DFT results

Zr6SnBi (No. 38) / r2SCAN meta-GGA / unscreened plasma energy of free electrons: 2.91 eV / least unscreened plasma energy over polarisations: 2.38 eV / lowest plasmon: 16.45 eV / sunlight absorbed by an opaque piece: 43 % / daylight through a 10 nm film: 22 % / width of hyperbolic range: 0.00 eV
Ge2Te3 (R-3m) / HSE06 hybrid DFT / calculated band gap: 0.00 eV
Sc3Hf6Ti3AsTe23 (No. 157) / r2SCAN meta-GGA / net moment: 0.00 μB/atom
alpha-FeSi2, -2.4% (001) biaxial strain / r2SCAN meta-GGA / volume: 11.8 Å³/atom; vs lab value: unstrained FeSi2 (P4/mmm): volume = 12.88 Å³/atom (diffraction)
B1 InP, -0.5% (110) biaxial strain / GFN1-xTB (tight binding) / lowest optical phonon at the zone centre (negative if imaginary): 236.3 cm⁻¹
K2CeNp2S6 (No. 12) / r2SCAN+rVV10 / mean Bader basin volume (K): 22.0 Å³ / mean Bader basin volume (Ce): 19.3 Å³ / mean Bader basin volume (Np): 20.6 Å³ / mean Bader basin volume (S): 34.3 Å³
Mg2ZrPt (No. 63) / r2SCAN meta-GGA / electrons per atom (filled shells, Zr 4d): 3.4 / band centre from the Fermi level (filled shells, Zr 4d): -2.02 eV / electrons per atom (filled shells, Pt 5d): 9.2 / band centre from the Fermi level (filled shells, Pt 5d): -3.99 eV
BaYb2I6 (No. 162) / r2SCAN+rVV10 / calculated least direct gap with spin-orbit coupling: 0.55 eV
RbBa2TaO5 (No. 71) / GGA-PBEsol / bulk modulus: 90 GPa
Ni5Pd (No. 155) / EAM (force field) / lowest optical phonon at the zone centre (negative if imaginary): 113.6 cm⁻¹
La2Hf2O7(110)/ZnGeP2(110) / r2SCAN+rVV10 / work of separation: 0.88 J/m² / shortest distance across: 1.84 Å / interface dipole: -1.79 eV
Mg8Pt4B (No. 227) / r2SCAN meta-GGA / reflectance (450 nm): 62 % / reflectance (550 nm): 65 % / reflectance (633 nm): 63 % / reflectance (650 nm): 63 %
(0 0 1) ordered Sr0.0625Ca0.9375 surface (No. 123), terminated by 2 Ca, with 2 Ca, 2 Ca, 2 Ca, 2 Ca, 2 Ca and 2 Ca beneath / r2SCAN meta-GGA / work function: 2.79 eV
CaLaGaO4 (Pnma) / r2SCAN meta-GGA / energy of formation: -3.05 eV/atom
Ca4LuO(BO3)3 (No. 8) / r2SCAN meta-GGA / calculated least direct gap: 5.12 eV
LaCr4Al8 (I4/mmm) / GGA-PBEsol / phonon-limited resistivity at 300 K: 87.0 μΩ cm
TiCrNiAl (No. 216), ε_[001] = -2.4%, uniaxial / HSE06 hybrid DFT / volume: 13.9 Å³/atom
MgAl2S4 (Pnma) / r2SCAN meta-GGA / electrons per atom (filled shells, Al 3p): 1.6 / electrons per atom (filled shells, S 3p): 4.9 / band centre from the valence band top (filled shells, S 3p): -2.05 eV
Si3Ge(110) [diamond structure (100)]/CaMg2Sb2(0001) / r2SCAN+rVV10 / shortest distance across: 2.52 Å / interface dipole: 1.17 eV
La4Li4SiGe3 (C2) / HSE06 hybrid DFT / calculated band gap: 0.00 eV
MnFe3O2(PO4)2 (No. 14) / r2SCAN+U / shear modulus: 49 GPa / Young's modulus: 132 GPa
CaPdAlSi2 (No. 119), +1.2% (100) biaxial strain / optB88-vdW / volume: 18.1 Å³/atom
MgMn2WO6 (No. 14) / r2SCAN+U / net moment: 0.00 μB/atom
Ba4Ge2O (No. 11) / r2SCAN meta-GGA (remark: elastically unstable) / density: 4.84 g/cm³